Ge3Si5 (P-4m2) by PET-OMAD-S (machine-learned potential) → formation energy 0.0 eV per atom
Mg2Zr3S6 (C2/m) by DFT-r2SCAN → formation energy -1.7 eV per atom
NbNi2Be3 (R3m) by DFT-r2SCAN → formation energy -0.3 eV per atom
SeO3 (R-3c) by DFT-r2SCAN → theoretical least direct gap 1.25 eV
Sc4O4SeS (P6_3/mmc) by DFT-HSE06 → theoretical band gap 2.2 eV
GaAlN2 (R-3m) by DFT-PBEsol → elastic constant C33 591.0 GPa, elastic constant C44 148.5 GPa, Poisson's ratio (Hill average) 0.209, longitudinal speed of sound in a polycrystal 9.136 km/s, transverse speed of sound in a polycrystal 5.543 km/s, elastic Debye temperature 881.9 K
AgBS3 (P2_1/c) by DD-r²SCANH with spin-orbit coupling → theoretical band gap 2.8 eV
zinc-blende AlP, at 1 GPa by DFT-PBEsol → volume 20 Å³ per atom
rock-salt CaO (Fm-3m), +3.6% biaxial strain in the (001) plane by PET-MAD-S 1.6 (machine-learned potential) → volume 15 Å³ per atom; vs expt.: unstrained CaO (Fm-3m): volume 13.92 Å³/atom (300 K, diffraction)
Sr2Pd (Pnma) by DFT-r2SCAN → formation energy -0.4 eV per atom
Cu2GaAlO4 (P-3m1) by DFT-PBEsol → static dielectric constant 10
TiGe3 (I4/mmm) by DFT-PBEsol (remark: doubtful: the cell is unstable against strain in DFT) → elastic constant C11 117.1 GPa, elastic constant C12 139.3 GPa, elastic constant C13 62.02 GPa, elastic constant C33 128.8 GPa, elastic constant C44 -21.04 GPa